First-principles data

With DFT (r2SCAN), we obtain for ordered In$_{0.75}$Al$_{0.25}$P in R-3m (+3% axial strain in the [0001] direction) a length of lattice vector a of 3.775 angstrom, a unit-cell parameter c of 38.51 angstrom, a calculated density of 5.191 g/cm³, a mean nearest-neighbour distance of 2.679 angstrom, a minimum first-shell distance around P of 2.580 angstrom and a d$_{max}$ from P to its first coordination shell of 2.776 angstrom. With DFT (r2SCAN), we obtain for Ag1 Al1 Ge1 S4 in I-4 a vibrational free energy at 50 K of 43 meV per atom, a vibrational free energy at 100 K of 39 meV per atom, a vibrational free energy at 200 K of 22 meV per atom, a vibrational free energy at 298 K of -4 meV per atom, a vibrational free energy at 600 K of -125 meV per atom and a vibrational free energy at 1000 K of -344 meV per atom. Calculations on Co1 Li1 O4 Pa1 in Imma with r²SCAN+U yield a θ$_{CW}$ of -15 K. Calculations on Co1 S1 Sb1 in Pca2$_1$ with hybrid DFT (HSE06) yield a calculated density of 7.161 g/cm³, a mean nearest-neighbour distance of 2.356 angstrom, a length of lattice vector a of 5.826 angstrom, a unit-cell edge length b of 5.812 angstrom, a unit-cell parameter c of 5.828 angstrom and an average distance from Sb to its 4 nearest neighbors of 2.510 angstrom. As measured, it has a density of 7.02 g/cm³ (willyamite). Calculations on rock salt RbBr in Fm-3m with HSE06+D3 (remark: without LO-TO splitting) yield a maximum zone-center phonon frequency (no LO-TO splitting) of 96 cm^-1. In experiments on RbBr (Fm-3m), the highest zone-centre phonon is 88 cm⁻¹ (film, far-infrared transmission). Calculations on I6 Mg2 Mn1 in P-31m with r²SCAN+U+rVV10 yield a heat of formation of -1.10 eV atom⁻¹. Calculations on SO2 in Aea2 (at 0.5 GPa) with r²SCAN+D3(BJ) yield an average volume per atom of 16.3 A^3/atom. Experiment gives SO2 (Aea2) at ambient pressure a volume of 18.45 Å³/atom (143 K, diffraction). With DFT (r2SCAN), we obtain for C1 N2 O2 Pr2 in P-3m1 a constant-volume specific heat (Cv, 298 K) of 0.367 kJ/(kg K). Calculations on Cu1 Pt2 Zn3 in P-3m1 with DFT (r2SCAN) yield a N(E$_F$) with SOC of 0.31 per eV per atom and an E$_{coh}$ with spin-orbit coupling of 3.52 eV atom⁻¹. Calculations on Ag1 Sc1 Se2 in I-42d with DFT (r2SCAN) (remark: doubtful) yield a harmonic average of the effective mass of holes over crystal directions of 1.426 m0. Calculations on S-site N ($\mathrm{N_{S}}$) in Ba6 S2 Se1 Te3 in C2/m with r²SCAN+rVV10 with HSE06 band edges yield a PL FWHM (300 K, hole capture, initial charge -1) of 0.41 eV. Calculations on electrons in Ca7 Cl2 H12 in P-6 with HSE06+SOC yield a Seebeck coefficient S at room temperature and doping concentration 1e+18 cm⁻³ of -659 μV K⁻¹, a Seebeck coefficient S at room temperature and doping concentration 1e+19 cm⁻³ of -461 μV K⁻¹, a Seebeck coefficient S at room temperature and doping concentration 1e+20 cm⁻³ of -266 μV K⁻¹ and a Seebeck coefficient S at room temperature and doping concentration 1e+21 cm⁻³ of -99 μV K⁻¹. Calculations on Ga1 Ni1 V2 in P4/mmm with DFT (r2SCAN) yield a magnetic moment of 0.00 μ_B/atom. With GFN1-xTB (tight binding), we obtain for Nb1 S3 Se5 W3 in P3m1 (at a pressure of 3 GPa) an electronic DOS in a window of about ±0.4 eV centered on the Fermi energy of 0.351 states/eV per atom. Calculations on wurtzite InAs ((10-10) in-plane biaxial strain of +1.6%, no out-of-plane cell relaxation) with SCAN+rVV10 yield an energy difference ΔE with respect to the unstrained lattice of 4.403 meV per atom and an avg. in-plane stress (+ = tension) of 2.021 GPa. With r²SCAN+rVV10, we obtain for Ag2 Cd1 Ge1 Se2 Te2 in Fmm2 a d$_{NN}$(Ge–Se) of 2.41 angstrom, a d$_{NN}$(Ge–Te) of 2.59 angstrom, a d$_{NN}$(Ag–Se) of 2.61 angstrom and a d$_{NN}$(Cd–Se) of 2.72 angstrom. With r²SCAN+rVV10 with HSE06 band edges, we obtain for F on Te's site in Ge2TeSe in R3m a (-/0) charge transition level above the VBM of 0.01 eV and a (-/0) charge transition level below the CBM of 0.44 eV. With r²SCAN shifted to the HSE06 gap+SOC, we obtain for Li2 O4 Pb1 Ti1 in Pmn2$_1$ a n$_a$(589 nm) of 2.19, a n$_b$(589 nm) of 2.15 and a n$_c$(589 nm) of 2.15. With DFT (r2SCAN), we obtain for As3 Cu1 La2 Pt4 in P-4m2 an imaginary part of the interband dielectric function at 0.5 eV of 61, an imaginary part of the interband dielectric function at 0.75 eV of 29, an imaginary part of the interband dielectric function at 1 eV of 16, an imaginary part of the interband dielectric function at 1.25 eV of 17, an imaginary part of the interband dielectric function at 1.5 eV of 15 and an imaginary part of the interband dielectric function at 2 eV of 16. Calculations on N-site C ($\mathrm{C_{N}}$) in wurtzite AlN in P6$_3$mc with PBE0 yield a metastable (2+/3+) charge transition level above the VBM of 0.85 eV. Calculations on C1 Fe1 Hf1 in P-62m with DFT (r2SCAN) yield a N_5d(E$_F$) of Hf in states/(eV·Hf atom) of 0.23, a N_3d(E$_F$) of Fe in states/(eV·Fe atom) of 0.50 and a N_2p(E$_F$) of C in states/(eV·C atom) of 0.13. With r²SCAN+rVV10, for the best-conducting or the mean polarisation, we obtain for La1 Si5 Sr2 in Cmcm (remark: above a zero of ε1 at 2.26 eV that is too damped to count) an energy of the lowest-lying plasmon mode for the most conducting or the mean polarization of 13.53 eV. With DFT (PBEsol), we obtain for a neutral Ti interstitial in TiNb2WC2 in Pm (24-atom cell, from the pure elements) an E$_{form}$ of 4.82 eV. Calculations on Cl4 Li1 Na2 Rb1 in Cmcm with r²SCAN+rVV10 yield an EFG tensor eigenvalue V$_{zz}$ for Rb of -1.14 ×10²¹ V/m², an asymmetry parameter of the electric field gradient at Rb of 0.78, a Rb quadrupolar coupling constant C$_Q$ (absolute value) of 3.68 MHz, a highest pure quadrupole resonance frequency of rubidium of 2.02 MHz, an EFG tensor eigenvalue V$_{zz}$ for Na of 0.25 ×10²¹ V/m² and an asymmetry parameter of the electric field gradient at Na of 0.03.